Computed values

Measurements on PtB (P63/mmc) find a volume of 9.91 Å³/atom (diffraction). Within r2SCAN+D4, PtB (space group R-3m) is found to have a volume of 11.5 A^3/atom.
Ta5W4Ru (space group P4/mmm) was studied in HISS, where its volume equals 16.5 A^3/atom.
LaInZnTeSe2 (space group Pm) was studied in r2SCAN+rVV10, where its volume equals 31.2 A^3/atom.
As measured, unstrained C10H6Cl2N2O4 (P-1) has a volume of 12.06 Å³/atom (200 K, diffraction). Within r2SCAN+D3(BJ), C10H6Cl2N2O4 (space group P-1) (+1% biaxial strain in the (001) plane) is found to have a volume of 11.6 A^3/atom.
In experiments on ScAuSi (P-6m2), the volume is 17.42 Å³/atom (diffraction). ScAuSi (space group P-6m2) was studied in r2SCAN+rVV10, where its volume equals 17.5 A^3/atom.
Tl4PoBr2 (space group I-42d) was studied in r2SCAN+rVV10, where its volume equals 34.3 A^3/atom.
Within r2SCAN+U, LiNi2O4 (space group P4332) is found to have a volume of 9.3 A^3/atom.
Measurements on Mn2VGa (Fm-3m) find a volume of 14.15 Å³/atom (diffraction). Heusler Mn2VGa (space group Fm-3m) was studied in optB86b-vdW, where its volume equals 12.0 A^3/atom.
Within DFT-r2SCAN, Zr3RhPtAuZn3 (space group P-6) is found to have a volume of 17.4 A^3/atom.
Within DFT-PBEsol, ZrNb2SiC4 (space group R3m) is found to have a volume of 10.8 A^3/atom.
In the lab, unstrained NbSe2 (P63/mmc) shows a volume of 21.44 Å³/atom (diffraction). 2H-NbSe2 (space group P63/mmc) (+1.5% uniaxial strain along [1-100]) was studied in optB88-vdW, where its volume equals 23.2 A^3/atom.
Within PET-OMat-S+D3(BJ) (machine-learned potential), SrIn2I4 (space group C2/m) (at 1 gigapascals) is found to have a volume of 38.6 A^3/atom.
Hf3In (space group Fmmm) was studied in DFT-HSE06, where its volume equals 22.1 A^3/atom.
Mn2CoPtN (space group P4/mmm) was studied in DFT-r2SCAN, where its volume equals 12.0 A^3/atom.
Within DFT-PBEsol, TaSe2F (space group Imma) is found to have a volume of 25.3 A^3/atom.
Within r2SCAN+rVV10, Be2PN3 (space group Cmc21) is found to have a volume of 7.8 A^3/atom.